Computed values

Within r²SCAN, a randomly substituted solid solution of CuScxGa1−xO2 (x = 0.733) [R-3m, rhombohedral] is found to have a volume of 12.2 Å³ per atom.
When ZnMn2O4 (I41/amd) is measured, a = 5.75, c = 9.17 Å (hetaerolite). hetaerolite (zinc manganese oxide) was studied in LAK, where its lattice constant a equals 5.764 Å and its lattice constant c equals 9.366 Å.
an ErSb/InAlP2(110) Schottky junction was studied in r²SCAN, where its interface energy equals 0.36 J/m².
Within r²SCAN, AgBSe2 [Cc, monoclinic] is found to have an elastic constant (C46) of -12.4 GPa.
Within GGA-PBEsol, TiTaSb [I4/mmm, tetragonal] (applied [001]–[110] shear of +3.6%) is found to have a lowest optical phonon at the zone centre (negative if imaginary) of 95.13 cm⁻¹.
Li(110) on ZrC(110) (rock salt structure) was studied in r²SCAN+rVV10, where its spacing equals 1.97 Å.
MoFeSi [Pnma] was studied in r²SCAN, where its volume equals 13.1 Å³ per atom.
Within r²SCAN+rVV10 with HSE06 band edges, interstitial K in K3AlP2 [P-1] (in the growth that favours it most) is found to have a formation energy with Fermi level in mid gap of 0.43 eV.
Within r²SCAN, BaPt4B [P6/mmm, hexagonal] is found to have a states at Fermi level with spin-orbit coupling of 0.35 per eV per atom.
Be2Cd2STe3 [Pmm2] was studied in GGA-PBEsol (remark: doubtful), where its mean electronic relative permittivity equals 8.024 and its long-wavelength refractive index (mean over directions) equals 2.833.
Within HSE, rock-salt scandium monosulphide [Fm-3m, cubic] is found to have a density of states within about 0.4 eV of the Fermi level of 0.450 states/eV per atom.
Within r²SCAN, PtF4 [Fdd2] is found to have an elastic constant (C11) of 82.3 GPa, an elastic constant (C12) of 53.2 GPa, an elastic constant (C13) of 25.4 GPa, an elastic constant (C22) of 92.6 GPa, an elastic constant (C23) of 31.7 GPa and an elastic constant (C33) of 37.6 GPa.
Within r²SCAN+U+rVV10, BiV3O6 [P2_1/c, monoclinic] is found to have a net magnetic moment of 0.00 μB per atom.
The (0 0 1) surface plane of MgHg2CdTe4 [I-42m, tetragonal] (outermost layer half a plane of Hg, subsurface 2 Te) was studied in r²SCAN+rVV10, where its outer atoms move out from slab middle (Hg) equals -1.45 Å.
Within SG4, PdPt2Sb2 [R-3m, rhombohedral] (-1% uniaxial deformation along [11-20]) is found to have a density of states within about 0.2 eV of the Fermi level of 0.362 states/eV per atom, an energy relative to the unstrained cell of 0.327 meV/atom and a uniaxial stress, positive in tension of -0.542 GPa.
Within GGA-PBEsol, Ti2ReIr2CoAl2 [P-4m2, tetragonal] is found to have an elastic constant C13 of 169.5 GPa, an elastic constant C33 of 361.3 GPa, an elastic constant C44 of 131.2 GPa, a Poisson's ratio (Hill average) of 0.282, a longitudinal speed of sound in a polycrystal of 5.761 km/s and a transverse speed of sound in a polycrystal of 3.173 km/s.
Within r²SCAN, Sc6BiP2S3 [C2/m, monoclinic] is found to have a calculated band gap of 0.00 eV.
Within r²SCAN+rVV10, C8H7BrO3 [P21/c] is found to have an electrons per atom (filled shells, Br 4p) of 5.0 and a band centre from the valence band top (filled shells, Br 4p) of -2.49 eV.
Experimentally, BiCu3S3 (P212121) has a smallest direct gap of 1.18 eV (film, 80 K, optical absorption onset). Within CAM-B3LYP, BiCu3S3 [P2_12_12_1, orthorhombic] (r2SCAN-optimized structure) is found to have a calculated least direct gap of 4.53 eV.
Within r²SCAN, the (1 1 0) surface plane of La4Ge3 [I-43d, cubic] (outermost layer half a plane of Ge, subsurface LaGe) is found to have a work function of 3.19 eV.
Within r²SCAN, Sn-119 Mossbauer data on Sr4FeSnO8 [P4/mmm, tetragonal] is found to have an isomer shift against CaSnO3 or SnO2 (Sn) of 0.01 mm/s, a quadrupole splitting (Sn) of 0.03 mm/s, a field gradient Vzz (Sn) of -0.31 ×10²¹ V/m² and a field gradient's asymmetry (Sn) of 0.00.
Within r²SCAN+rVV10, BaAg2SnSe3S [P1] is found to have an elastic constant (C24) of 4.5 GPa, an elastic constant (C25) of -4.8 GPa, an elastic constant (C26) of -5.3 GPa, an elastic constant (C34) of 6.0 GPa, an elastic constant (C35) of -7.3 GPa and an elastic constant (C36) of -3.5 GPa.
Within HSE06 with spin–orbit coupling, holes in BiGaTeO6 [P312] is found to have a Seebeck coefficient at 900 K (doping 1e+18 per cm³) of 650 μV/K, a Seebeck coefficient at 900 K (doping 1e+19 per cm³) of 452 μV/K, a Seebeck coefficient at 900 K (doping 1e+20 per cm³) of 263 μV/K and a Seebeck coefficient at 900 K (doping 1e+21 per cm³) of 124 μV/K.
AcTaO4 [Cmc2_1, orthorhombic] was studied in HSE, where its calculated band gap equals 4.79 eV.
Within r²SCAN+rVV10, Rb2Np2Se5 [Cmce] is found to have a site moments (Np) of 3.14 μB.
Within r²SCAN, BaCu4Se4 [I4/m, tetragonal] is found to have a unscreened plasma energy of free electrons of 2.49 eV, a least unscreened plasma energy over polarisations of 2.11 eV, a lowest plasmon of 1.43 eV, a width of clear window above plasmon of 0.00 eV, a sunlight absorbed by an opaque piece of 67 % and a daylight through a 10 nm film of 75 %.
Cu2Ga2Te3S [C2, monoclinic] was studied in r²SCAN's bands fitted to HSE06's (with spin-orbit coupling), where its band gap of the bands used, in HSE06 with spin-orbit coupling equals 1.33 eV.
Within r²SCAN, the (311) surface of LiMgAuSn [F-43m] (ending in Mg over Au) is found to have a work function of 3.88 eV.
When Si (Ia-3) at ambient pressure is measured, the volume is 18.26 Å³/atom (diffraction). Within PET-MAD-S 1.6 (machine-learned potential), elemental silicon [Ia-3, cubic] (pressure: 1.5 GPa) is found to have a volume of 18.0 Å³ per atom.
Within r²SCAN, BaNi2Si [Pmmn, orthorhombic] is found to have a superconducting temperature at other mu star (0.10) of 0.00 K and a superconducting temperature at other mu star (0.16) of 0.00 K.
Within r²SCAN+rVV10, KPbLaBr6 [P-31c, trigonal] is found to have a shear modulus of 4.7 GPa, a Young's modulus of 12.9 GPa, a Poisson ratio of 0.36, a density of 4.16 g/cm³, a hydrostatic bulk modulus of 14.5 GPa and a universal anisotropy index of 1.2.
Carbon substituting for oxygen (C(O)) in gamma-YPS (Wyckoff 2a (0, 0, 0), at the chemical potential limit that most favors the defect) was studied in r²SCAN with HSE06 band edges (remark: further charges may be stable), where its formation energy with Fermi level in mid gap equals 3.68 eV.